DFT results

Ba₃SrTi₄O₁₂ (space group I4mm, tetragonal); HSE06 hybrid DFT; bandgap calculated with spin–orbit coupling (SOC) 3.32 eV
Pr₂ErIn₃Te₆ (space group C2/m, monoclinic); r²SCAN+rVV10 (remark: 4f levels left out); bandgap calculated with spin–orbit coupling (SOC) 0.00 eV
LaAuN (space group P4/nmm, tetragonal); r2SCAN meta-GGA; bandgap calculated with spin–orbit coupling (SOC) 0.00 eV
LiLuSn (space group P63mc); HSE06 hybrid DFT; bandgap calculated with spin–orbit coupling (SOC) 0.00 eV
Ba4PdPtCl2 (space group P2/m); r²SCAN+rVV10; bandgap calculated with spin–orbit coupling (SOC) 0.00 eV
MgZrAu₆ (space group C2/m, monoclinic); r2SCAN meta-GGA; bandgap calculated with spin–orbit coupling (SOC) 0.00 eV
GeSi15C16 (space group P3m1); HSE06+D3; bandgap calculated with spin–orbit coupling (SOC) 2.79 eV; mass per unit volume 3.51 g cm⁻³; energy relative to the most stable decomposition products 27 meV/atom
Ga₀.₇₅B₀.₂₅N (space group P6₃mc, hexagonal), chemically disordered alloy; HSE06 hybrid DFT; bandgap calculated with spin–orbit coupling (SOC) 3.63 eV
AgGaS₁.₇₉₂Se₀.₂₀₈ (space group I-42d, tetragonal), chemically disordered alloy; HSE06 hybrid DFT; bandgap calculated with spin–orbit coupling (SOC) 2.12 eV; calculated bowing parameter b of the energy gap 0.30 eV
WPd₉Cu₂ (space group P4/mmm, tetragonal); r2SCAN meta-GGA; bandgap calculated with spin–orbit coupling (SOC) 0.00 eV
Rb₄Pa₃USe₈ (space group R-3m, rhombohedral); r²SCAN+rVV10; bandgap calculated with spin–orbit coupling (SOC) 0.00 eV
IrPdIn₂ (space group P4/mmm, tetragonal); r2SCAN meta-GGA; bandgap calculated with spin–orbit coupling (SOC) 0.00 eV
PtAuGa₂ (space group C2/m, monoclinic); r2SCAN meta-GGA; bandgap calculated with spin–orbit coupling (SOC) 0.00 eV
Sn₀.₇₄₃Sr₀.₂₅₇Te (space group Fm-3m, cubic), chemically disordered alloy; HSE06 hybrid DFT; bandgap calculated with spin–orbit coupling (SOC) 1.04 eV
NaTl₂CuF₈ (space group P-1, triclinic); r²SCAN+U; bandgap calculated with spin–orbit coupling (SOC) 0.00 eV
hafnium mononitride (HfN) (space group P6₃/mmc, hexagonal); r2SCAN meta-GGA; bandgap calculated with spin–orbit coupling (SOC) 0.00 eV; vs lab value: HfN (Fm-3m): band gap 0 eV (a metal, no gap)
Sr₄AuGa (space group P4/mmm, tetragonal); r²SCAN+rVV10; bandgap calculated with spin–orbit coupling (SOC) 0.00 eV
CuAl₀.₆₃₃Sc₀.₃₆₇O₂ (space group R-3m, rhombohedral), chemically disordered alloy; HSE06 hybrid DFT; bandgap calculated with spin–orbit coupling (SOC) 3.56 eV; calculated Eg^dir 3.76 eV; calculated bowing parameter b of the energy gap 0.71 eV
Hf₂AgZn₁₆ (space group R3m, rhombohedral); r2SCAN meta-GGA; bandgap calculated with spin–orbit coupling (SOC) 0.00 eV
Pd3Au3Te8 (space group R-3m); r²SCAN+rVV10; bandgap calculated with spin–orbit coupling (SOC) 0.00 eV
Sr₅Pt₂Sn (space group I4/mcm, tetragonal); r2SCAN meta-GGA; bandgap calculated with spin–orbit coupling (SOC) 0.00 eV
LiZn₆Al₁₇Te₃₂ (space group P-4, tetragonal); HSE06 hybrid DFT; bandgap calculated with spin–orbit coupling (SOC) 2.23 eV; mass per unit volume 4.70 g cm⁻³; energy relative to the most stable decomposition products 4 meV/atom
HfZr₂Bi₃ (space group Cmcm, orthorhombic); r²SCAN+rVV10; bandgap calculated with spin–orbit coupling (SOC) 0.00 eV
Mg₂SnBi (space group P1, triclinic); HSE06 hybrid DFT; bandgap calculated with spin–orbit coupling (SOC) 0.00 eV
Sc₂Au₃Ga₅ (space group Cmc2₁, orthorhombic); r2SCAN meta-GGA; bandgap calculated with spin–orbit coupling (SOC) 0.00 eV
In₀.₉₇₈B₀.₀₂₂As (space group F-43m, cubic), chemically disordered alloy; HSE06 hybrid DFT; bandgap calculated with spin–orbit coupling (SOC) 0.35 eV
Pt5Al3 (space group Cmmm); r2SCAN meta-GGA; bandgap calculated with spin–orbit coupling (SOC) 0.00 eV
PdPt₄Te₈ (space group R-3m, rhombohedral); HSE06 hybrid DFT; bandgap calculated with spin–orbit coupling (SOC) 0.00 eV
Sr₃TiTaO₇ (space group Imm2, orthorhombic); r²SCAN+U; bandgap calculated with spin–orbit coupling (SOC) 0.00 eV
K₃CdNp₂O₉ (space group P-3m1, trigonal); r2SCAN meta-GGA; bandgap calculated with spin–orbit coupling (SOC) 0.00 eV
HfCr₂ (space group Cmcm, orthorhombic); r2SCAN meta-GGA; bandgap calculated with spin–orbit coupling (SOC) 0.00 eV
Hf₄ON (space group P2₁/c, monoclinic); r2SCAN meta-GGA; bandgap calculated with spin–orbit coupling (SOC) 0.00 eV